Calculated properties

Q: What does PET-OMAD-S (machine-learned potential) give for fcc platinum (Pt)?
A: The mean linear thermal expansion coefficient at 300 K is 9.477 10⁻⁶/K, the mean Grüneisen parameter at 300 K is 2.800, the heat capacity at constant pressure at 300 K is 24.75 J/(mol K) and the entropy at 298.15 K is 40.34 J/(mol K).
Experiment gives Pt (Fm-3m) a linear thermal expansion coefficient of 8.9 10⁻⁶/K (298 K, bulk), a Grüneisen parameter of 2.54 (fcc), a heat capacity of 25.9 J/(mol K) (historical 1819 measurement) and a standard entropy of 41.6 J/(mol K) (298.15 K, evaluated compilation).

Task: estimate the PET-OMAD-S (machine-learned potential) result for Y3AgIr2 (P-3m1, trigonal).
Answer: mean linear thermal expansion coefficient at 300 K 10.61 10⁻⁶/K, mean Grüneisen parameter at 300 K 1.799, heat capacity at constant pressure at 300 K 147.84 J/(mol K) and entropy at 298.15 K 255.42 J/(mol K)

Q: What does DFT-PBEsol give for rock-salt lanthanum phosphide (LaP) (Fm-3m, cubic)?
A: The mean linear thermal expansion coefficient at 300 K is 8.996 10⁻⁶/K, the mean Grüneisen parameter at 300 K is 1.441, the heat capacity at constant pressure at 300 K is 47.54 J/(mol K) and the entropy at 298.15 K is 66.26 J/(mol K).
Experimentally, it has a heat capacity of 44.36 J/(mol K) (single crystal, 300 K, relaxation calorimetry).

Task: estimate the PET-OMAD-S (machine-learned potential) result for ZrScCo4Si4 (Cmmm).
Answer: mean linear thermal expansion coefficient at 300 K 8.056 10⁻⁶/K, mean Grüneisen parameter at 300 K 1.565, heat capacity at constant pressure at 300 K 214.1 J/(mol K) and entropy at 298.15 K 219.4 J/(mol K)